Simulation summary

orthorhombic Ba<sub>3</sub>B<sub>2</sub>N<sub>4</sub> (P2<sub>1</sub>2<sub>1</sub>2<sub>1</sub>, #19) | r2SCAN | heat of formation -1.2 eV per atom
Y3Se2S2 (C2/m) | r2SCAN | volume per atom 26 Å³ per atom
monoclinic YbSrF<sub>5</sub> (C2/c, #15) | r2SCAN | total magnetic moment per atom 0.1 μ_B/atom
rhombohedral La<sub>8</sub>GeP<sub>3</sub>Te<sub>4</sub> (R-3m, #166) | r²SCAN+rVV10 | density of states at the Fermi level 0.42 per eV per atom
Co3Rh2Pt2 (C2/m) | r²SCAN + SOC | magnetocrystalline anisotropy constant 2.58 MJ/m³ | magnetocrystalline anisotropy energy 0.50 meV per magnetic atom | μ₀H_a 6.2 T | hardness parameter κ 1.72 | BH_max limit 219 kJ/m³ | magnetization due to electron spin 1.05 T
tetragonal Bi<sub>3</sub>Sr<sub>4</sub>Li<sub>4</sub>Sb (I4mm, #107), +1.5% [100] uniaxial strain, lateral dimensions fixed | PBEsol (remark: doubtful) | CBM effective mass 0.16 m_0
monoclinic ZrUSr<sub>2</sub>O<sub>6</sub> (P2<sub>1</sub>/c, #14) | r²SCAN+U | energy separation to the next valence band of the same spin 0.34 eV
tetragonal Pb<sub>4</sub>GeTe<sub>5</sub> (I4/mmm, #139) | GFN1-xTB (tight binding) | minimum optical phonon frequency ω<sub>min</sub> at the Γ point (imaginary modes negative) -152.3 cm^-1
FeCoGe₄ (Cmmm) | r2SCAN | C<sub>44</sub> 73.6 GPa | C<sub>55</sub> 76.7 GPa | C<sub>66</sub> 17.2 GPa
tetragonal BiNi<sub>2</sub>Ho<sub>5</sub> (I4/mcm, #140) | r2SCAN | ω<sub>p</sub> 2.02 eV | √⟨v_F²⟩ 2.19 ×10⁵ m/s | electrical resistivity times electron MFP 28.9 ×10⁻¹⁶ Ω m² | lowest plasma frequency ω<sub>p</sub> 1.94 eV | maximum plasma frequency 2.18 eV | ρλ along the most favorable axis 26.9 ×10⁻¹⁶ Ω m²
tetragonal GaTiZr<sub>4</sub> (P4/mmm, #123) | PET-OMat-S (machine-learned potential) | B<sub>0</sub> 91 GPa
monoclinic AlCs<sub>3</sub>Ge<sub>2</sub>O<sub>7</sub> (C2/c, #15) | r2SCAN | volume per atom 20 Å³ per atom; vs expt.: volume = 19.47 Å³/atom (diffraction)